{"formula": "Hf2Ni2InSb", "sg": "I-42d, #122", "xc": "DFT (r2SCAN)", "enthalpy of formation [eV/atom]": -0.6}
{"formula": "RbIn5S8", "sg": "C2/m, #12", "case": "H at an interstitial site", "xc": "r2SCAN with HSE06 band edges", "remark": "further charges may be stable", "number of unpaired electrons in the +1 charge state": 0.00, "number of unpaired electrons in the 0 charge state": 1}
{"formula": "Sc2MoO6", "sg": "P321, #150", "xc": "r2SCANh", "enthalpy of formation [eV/atom]": -3.1}
{"formula": "interface of La0.5Y0.5Al0.25Sc0.75O3 with Sr0.5Ca0.5Hf0.25Ti0.75O3 (substrate: CaZrO3(001))", "xc": "a dielectric-dependent hybrid+SOC", "valence band offset of La0.5Y0.5Al0.25Sc0.75O3 with respect to Sr0.5Ca0.5Hf0.25Ti0.75O3 [eV]": 0.000109, "calculated energy gap of La0.5Y0.5Al0.25Sc0.75O3 [eV]": 6.34, "calculated energy gap of Sr0.5Ca0.5Hf0.25Ti0.75O3 [eV]": 3.84}
{"formula": "Zr2CrNi9", "sg": "P4/mmm, #123", "xc": "DFT (r2SCAN)", "C_abs/V of a small sphere in water (400–700 nm) [μm²/μm³]": 8.5, "C_abs/V of a small sphere in water (700–1350 nm) [μm²/μm³]": 2.3}
{"formula": "TiTe2", "sg": "Fdd2, #43", "xc": "PET-OMat-S (machine-learned potential)", "volume [Å³/atom]": 30, "lab value": "TiTe2 (P-3m1): volume 26.76 Å³/atom (diffraction)"}
{"formula": "Pd3AuTe8", "sg": "C2/m, #12", "xc": "r2SCAN+rVV10", "L*": 92, "a* value": -1, "CIELAB b*": 4, "chroma (C*ab)": 4}
{"formula": "Ca3TaN3", "sg": "Cmcm", "case": "at 600 K", "xc": "DFT (r2SCAN)", "lattice thermal conductivity [W/(m K)]": 2.8, "lattice thermal conductivity without isotope scattering [W/(m K)]": 2.8, "lattice thermal conductivity at a grain size of 100 nm [W/(m K)]": 2.2, "thermal diffusivity of the lattice [mm²/s]": 1.2, "isochoric heat capacity per unit volume [MJ/(m³ K)]": 2.30, "heat-capacity-weighted anharmonic linewidth-to-frequency ratio in percent": 4.7}